{"compound": "CuHgISe", "space_group": "Pc", "method": "r2SCAN+rVV10", "ρ_calc [g/cm³]": 7.28, "cohesive energy (E_coh) [eV per atom]": 2.42}
{"compound": "NbO5Ta", "space_group": "Pm", "system": "+1.5% biaxial strain in the (001) plane, other dimensions held", "method": "PBEsol", "remark": "doubtful", "CBM effective mass [m0]": 0.45}
{"compound": "SrCdSi", "space_group": "P-6m2", "method": "r2SCAN", "C13 [GPa]": 18.79, "C33 [GPa]": 68.10, "C44 [GPa]": 23.91, "Drude plasma energy ħω_p averaged over directions [eV]": 2.797, "intraband plasma energy for polarisation parallel to the basal plane [eV]": 3.099, "ħω_p,c [eV]": 2.063}
{"compound": "B3 beryllium telluride", "method": "PBEsol", "hole conductivity effective mass (directional harmonic mean) [m0]": 0.276}
{"compound": "beta-zirconium nitride chloride", "system": "freestanding sheet, 1 layer", "method": "vdW-DF-C09", "cleaving energy [J m-2]": 0.31}
{"compound": "NiO3Tc", "space_group": "R-3", "method": "r2SCAN+U", "remark": "the magnetic order is undecided", "spontaneous magnetization [T]": 0.00, "E(lowest non-FM order) − E(FM) [meV per magnetic atom]": -175}
{"compound": "PbSb2O6-type calcium metaantimonate", "space_group": "P-31m", "system": "+2.25% uniaxial strain along [1-100]", "method": "PBEsol", "static dielectric constant κ": 9.7}
{"compound": "BN2Sc", "space_group": "P3m1", "method": "PBE", "static dielectric constant κ": 274.4}
{"compound": "CoMnRhZr", "space_group": "F-43m", "method": "r2SCAN", "formation enthalpy [eV per atom]": -0.50}
{"compound": "Os3Si2TiZr3", "space_group": "P-62m", "method": "r2SCAN", "ρ_calc [g/cm³]": 10.54, "energy relative to competing phases [meV atom⁻¹]": 83, "cohesive energy (E_coh) [eV per atom]": 6.93, "density of states at the Fermi energy [per eV per atom]": 0.71}
{"compound": "aluminum nitride (AlN)", "system": "-2% biaxial strain in the (0001) plane", "method": "r2SCAN+rVV10", "volume per atom [Å^3/atom]": 10.1, "experimental value": "unstrained AlN (P63mc): volume 10.43 Å³/atom (diffraction)"}
{"compound": "Ge2SbTe2", "space_group": "Cm", "method": "HSE06", "calculated minimum direct energy gap [eV]": 0.73}
{"compound": "aluminum antimonide (AlSb)", "method": "LDA", "hole conductivity effective mass (directional harmonic mean) [m0]": 0.168, "experimental value": "hole mass 0.4 m_e (mean value)"}
{"compound": "YScAlN3", "space_group": "P3m1", "system": "-3% biaxial strain in the (0001) plane", "method": "r2SCAN", "volume per atom [Å^3/atom]": 10.9}
{"compound": "TaAs", "space_group": "I41md", "method": "r2SCAN", "magnetic moment [μB per atom]": 0.00}
{"compound": "AlRu", "space_group": "P63/mmc", "system": "on the lattice of AlCu", "method": "MACE-MPA-0 (machine-learned potential)", "C44 [GPa]": 63.26, "ν (Hill average)": 0.341, "v_L (polycrystal) [km/s]": 6.550, "shear sound speed (polycrystalline) [km/s]": 3.216, "θ_D^el [K]": 451.4, "experimental value": "unstrained AlRu (Pm-3m): Poisson's ratio 0.28 (polycrystal, experimental column of Table 8)"}